B19 TiAu in Pmma, at 10 GPa by OFR2 -> density of states within about 0.2 eV of the Fermi level 0.625 states/eV per atom, mean Fermi velocity 3.845 10⁵ m/s, spin polarisation near the Fermi level 39.00 %, largest spin moment on one atom 0.775 μB [expt.: TiAu (orthorhombic Pmma) at ambient pressure: ordered moment = 0.15 μB (for Ti, neutron diffraction)]
Ti3ZnAl2 in P4/mmm, (101) surface, 10.8 Å film by HSE06 -> density of states within about 0.2 eV of the Fermi level 0.624 states/eV per atom
Ta3Co in Cmcm, no. 63 by PBEsol -> density of states within about 0.2 eV of the Fermi level 1.055 states/eV per atom, shear modulus (Hill average) 54.42 GPa, Young's modulus (Hill average) 150.3 GPa, Poisson's ratio (Hill average) 0.381, longitudinal speed of sound in a polycrystal 4.229 km/s, transverse speed of sound in a polycrystal 1.853 km/s
NbSiAs in P4/nmm, -3% biaxial strain in the (110) plane, other dimensions held by PBEsol -> density of states within about 0.2 eV of the Fermi level 0.182 states/eV per atom, Drude plasma energy (mean over directions) 2.526 eV, resistivity times mean free path, ρλ (mean over directions) 37.57 10⁻¹⁶ Ω m², energy relative to the unstrained cell 42.85 meV/atom, mean in-plane stress, positive in tension -15.65 GPa
Pd6In2BiSb in P-6m2, no. 187, cell parameters taken from Ni6In2BiSb by PBEsol -> density of states within about 0.2 eV of the Fermi level 0.366 states/eV per atom
HfZrSnN in P-6m2, no. 187 by PBEsol -> density of states within about 0.2 eV of the Fermi level 0.398 states/eV per atom, shear modulus (Hill average) 80.97 GPa, Young's modulus (Hill average) 206.9 GPa, elastic constant C11 244.2 GPa, elastic constant C12 97.51 GPa, elastic constant C13 112.8 GPa
CrAg3S4 in P-43m by r2SCAN -> density of states within about 0.2 eV of the Fermi level 0.506 states/eV per atom, spin polarisation near the Fermi level 51.77 %, largest spin moment on one atom 1.708 μB
Cu3InSe4 in I-42m, (100) surface, 8.4 Å film by r2SCAN -> density of states within about 0.2 eV of the Fermi level 0.618 states/eV per atom